Task: estimate the PBEsol result for Sn<sub>2</sub>ZnSSe<sub>2</sub> in P3m1, no. 156.
Answer: cell volume per atom 30 A^3/atom

Task: estimate the LDA result for W<sub>2</sub>CoPd<sub>2</sub>Si<sub>4</sub> in P3m1, no. 156.
Answer: cell volume per atom 15 A^3/atom

Q: What does rVV10 give for copper aluminum selenide in Pm, no. 6 (under an applied pressure of 0.5 GPa)?
A: The cell volume per atom is 22 A^3/atom.
Experiment gives CuAlSe2 (I-42d) at ambient pressure a volume of 21.54 Å³/atom (diffraction).

Task: estimate the r2SCAN result for ScMg3Pt4 in Pmma.
Answer: cell volume per atom 16 A^3/atom

Task: estimate the r2SCAN result for YHfPt6 in P4/mmm.
Answer: cell volume per atom 17 A^3/atom

Task: estimate the r²SCAN+rVV10 result for Be(NO<sub>3</sub>)<sub>2</sub>·4H<sub>2</sub>O in I-42d, no. 122.
Answer: cell volume per atom 10 A^3/atom
As measured, it has a volume of 10.08 Å³/atom (diffraction).

Task: estimate the PET-OMat-S (machine-learned potential) result for MoFe<sub>7</sub> in P-6m2, no. 187.
Answer: cell volume per atom 11 A^3/atom

Task: estimate the WC result for CaPdGa<sub>2</sub>Sn in Fmm2, no. 42.
Answer: cell volume per atom 21 A^3/atom

Q: What does r2SCAN give for Sc<sub>4</sub>RhIr in C2/c, no. 15?
A: The cell volume per atom is 21 A^3/atom.

Task: estimate the r2SCAN result for LaNi<sub>2</sub>Au<sub>3</sub> in P6/mmm, no. 191.
Answer: cell volume per atom 18 A^3/atom

Q: What does r2SCAN give for CuAgAu<sub>4</sub> in C2/m, no. 12?
A: The cell volume per atom is 17 A^3/atom.

Task: estimate the r2SCAN result for a random alloy of Ir0.25Rh0.75Ge in Pnma.
Answer: cell volume per atom 15 A^3/atom

Q: What does r2SCAN give for SiS2 in Fd-3m?
A: The cell volume per atom is 18 A^3/atom.
In experiments on SiS2 (I-42d), the volume is 21.34 Å³/atom (diffraction).

Q: What does r²SCAN+rVV10 give for Ba<sub>2</sub>MnTe<sub>3</sub> in Pnma, no. 62?
A: The cell volume per atom is 36 A^3/atom.
In experiments on Ba2MnTe3 (Pnma), the volume is 36.36 Å³/atom (diffraction).

Task: estimate the r2SCAN result for NbVCrRu in P4mm, no. 99.
Answer: cell volume per atom 14 A^3/atom

Task: estimate the PBEsol result for Ga<sub>3</sub>BP<sub>4</sub> in I-42m, no. 121 (under an applied pressure of 12 GPa).
Answer: cell volume per atom 16 A^3/atom

Task: estimate the r²SCAN+U+rVV10 result for KCaCoCl5 in C2/c.
Answer: cell volume per atom 28 A^3/atom

Q: What does SevenNet-l3i5 (machine-learned potential) give for YIrInGa<sub>4</sub> in P4/mmm, no. 123?
A: The cell volume per atom is 19 A^3/atom.

Task: estimate the PBEsol result for K<sub>2</sub>TaBr<sub>6</sub> in Fm-3m, no. 225 (biaxially strained by -1.5% in the (001) plane).
Answer: cell volume per atom 30 A^3/atom

Task: estimate the r2SCAN result for AlBNP in P3m1, no. 156.
Answer: cell volume per atom 11 A^3/atom

Q: What does PBEsol give for stannite Cu2HgSiTe4 in I-42m (at 3 GPa)?
A: The cell volume per atom is 26 A^3/atom.

Task: estimate the PBEsol result for Co3PdGe4 in C2/m.
Answer: cell volume per atom 14 A^3/atom

Task: estimate the r2SCAN result for Mn<sub>2</sub>Co<sub>2</sub>Ir<sub>2</sub>AlSi in P-4m2, no. 115.
Answer: cell volume per atom 13 A^3/atom

Task: estimate the r2SCAN result for Cs4Na2ScGaF12 in R-3m.
Answer: cell volume per atom 18 A^3/atom

Task: estimate the HSE06 result for Cd<sub>2</sub>AlIn<sub>3</sub>O<sub>8</sub> in R-3m, no. 166.
Answer: cell volume per atom 13 A^3/atom

Q: What does r²SCAN+rVV10 give for tetrasulphur dinitride in P4<sub>2</sub>nm, no. 102?
A: The cell volume per atom is 19 A^3/atom.

Task: estimate the r2SCAN result for Y<sub>2</sub>Rh<sub>5</sub>Ge<sub>2</sub>Bi in P4/mbm, no. 127.
Answer: cell volume per atom 18 A^3/atom

Q: What does r2SCAN give for Yb2SnTaO6 in C2/m?
A: The cell volume per atom is 14 A^3/atom.

Task: estimate the OFR2 result for L12 TiPd<sub>3</sub>.
Answer: cell volume per atom 15 A^3/atom
Experiment gives TiPd3 (Pm-3m) a volume of 13.94 Å³/atom (diffraction).

Task: estimate the r2SCAN result for BaSrZn<sub>2</sub>Sn<sub>2</sub> in P-3m1, no. 164.
Answer: cell volume per atom 30 A^3/atom

Q: What does r²SCAN+rVV10 give for La<sub>5</sub>Sn<sub>2</sub>P<sub>2</sub> in Cmce, no. 64?
A: The cell volume per atom is 29 A^3/atom.

Task: estimate the r2SCAN result for Sc<sub>2</sub>RuPt in P4/mmm, no. 123.
Answer: cell volume per atom 17 A^3/atom